Compound, Space group, System, Method, Remark, Result, lab value
rocksalt rubidium bromide, Fm3̄m, -, r²SCAN+rVV10, without LO-TO splitting, ω_max(Γ) 96 cm-1, "RbBr (Fm-3m): highest zone-centre phonon = 88 cm⁻¹ (film, far-infrared transmission)"
beryllium diphosphide, C2/c, "S dopant on a P site, Wyckoff site 8f, x = 0.17, y = 0.06, z = 0.92, optimal growth conditions for forming this defect", r²SCAN with HSE06 band edges, -, energy of formation for net charge +1 with the electron chemical potential at the VBM 1.02 eV; energy of formation for net charge 0 with the electron chemical potential at the VBM 1.97 eV; energy of formation for net charge -1 with the electron chemical potential at the VBM 3.65 eV, -
NbScSr₂O₆, Fm3̄m, -, N12, -, lowest zone-center optical phonon frequency (negative if imaginary) -144.3 cm-1, -
La6MgGe2S14, P3, -, r2SCAN, -, single-crystal elastic constant C15 1.5 GPa, -
Mg₄Te₃Se, P4̄3m, (331) surface, r²SCAN+rVV10, -, specific surface energy 0.61 J/m^2, -
amorphous Ga₈Sb₂₄Te₆₈, -, -, r²SCAN+D3, a learned potential made the glass, formation energy -0.051 eV atom⁻¹, -
PtMg₂, I4/mcm, -, BEEF-vdW, -, calculated VBM–CBM gap 0.00 eV, -
Bi₂KCl₈, Cmmm, -, r²SCAN+rVV10, -, interband contribution to ε_2 at 3 eV 0.07; interband contribution to ε_2 at 5 eV 7.9, -
MoCu₂Se₄, I4̄2m, evaluated at temperature T = 300 K, r²SCAN+rVV10, -, lattice thermal conductivity κ_L of an individual 100 nm crystallite along the a axis 4.4 W m⁻¹ K⁻¹; lattice thermal conductivity along the b axis within a single 100 nm grain 4.4 W m⁻¹ K⁻¹; lattice thermal conductivity along the c axis within a single 100 nm grain 0.73 W m⁻¹ K⁻¹, -
AuRu/a-HfO₂ interface, -, -, r²SCAN with HSE06 band edges, a learned potential made the glass; doubtful, p-type Schottky barrier height 3.105 eV, -
Ir₁₂Rh₃Fe, P4/mmm, -, r2SCAN, -, average partial charge on iron by Bader partitioning 0.90 e; average partial charge on rhodium by Bader partitioning 0.17 e; average partial charge on iridium by Bader partitioning -0.12 e, -
GdLiCs₂Cl₆ elpasolite, -, 155Gd Mössbauer parameters, r²SCAN+rVV10, -, Gd isomer shift relative to the SmPd₃ source 0.51 mm/s; quadrupole coupling eQV_zz at the Gd site 0.00 mm/s, -
Rb2LiTcO4, I-4, -, r²SCAN+D3(BJ), -, lowest zone-center optical phonon frequency (negative if imaginary) 85.27 cm-1, -
NiCa₈N₂, C2/m, -, r2SCAN, -, local magnetic moment on Ni 0.09 μB, -
CdAg₂SiSe₃S, Cm, -, the Wannier-Mott model (on r²SCAN's masses and permittivity), by the Wannier-Mott model, calculated exciton binding energy included in the optical gap 0.03 eV, -
Ba₅Sb₈S₁₇, C2/c, -, r²SCAN+rVV10, -, energy above the convex hull 30 meV/atom; atomization energy per atom 3.95 eV atom⁻¹; ρ 4.43 g cm⁻³; formation energy with SOC -1.081 eV atom⁻¹, -
Pb₈TlO₄Br₉, P4/n, -, r²SCAN+rVV10, -, conduction-band effective mass parallel to the ab plane 0.84 mₑ; electron effective mass along c 0.86 mₑ, -
beta-HfB₂O₅, -, -, r2SCAN, -, "a-axis lattice thermal conductivity at 300 K (r2SCAN, phonon BTE) 13.91 W m⁻¹ K⁻¹; lattice thermal conductivity along the b axis at 300 K (BTE, r2SCAN) 11.76 W m⁻¹ K⁻¹; lattice thermal conductivity along [001] at 300 K obtained by solving the BTE with r2SCAN force constants 13.19 W m⁻¹ K⁻¹; mean free path above which phonons carry half of the heat at 300 K (Boltzmann transport, r²SCAN) 128.7 nm; mean κ_lat at 300 K with no phonon–isotope scattering (r2SCAN phonon BTE) 13.05 W m⁻¹ K⁻¹; four-phonon scattering rate of heat-carrying phonons normalized to their total rate at 300 K (Boltzmann equation, r2SCAN functional) 2.5 %", -
2D heterostructure InOBr/WSi₂N₄, -, -, r²SCAN+rVV10 with HSE06 band edges, -, conduction band offset E_c(InOBr) − E_c(WSi₂N₄) -1.37 eV, -
Rb3MgMn2F9, P-3m1, -, r²SCAN+U, -, energy above the convex hull 0.0 meV/atom; ρ 4.26 g cm⁻³, -
Pt3Ge2, Pnma, -, r2SCAN, -, Pt RMS displacement per axis at 298 K 0.084 Å; Ge RMS displacement per axis at 298 K 0.082 Å, -
BiFeTe, P2₁/c, lattice fixed to that of FeSbTe, AM05, doubtful: the gap is so narrow that the bands may be inverted, directional harmonic mean hole mass ⟨1/m_h*⟩⁻¹ 0.485 mₑ, -
Ta₂Ni₂Mg₂O₉, P3̄c1, -, r²SCAN+U, -, Mg RMS displacement per axis at 0 K 0.049 Å; Ni RMS displacement per axis at 0 K 0.039 Å; Ta RMS displacement per axis at 0 K 0.027 Å; O RMS displacement per axis at 0 K 0.052 Å, -
Pd₂SrP₃, P2₁/c, -, r2SCAN, -, energy above the convex hull 22 meV/atom; atomization energy per atom 4.16 eV atom⁻¹; ρ 5.02 g cm⁻³, -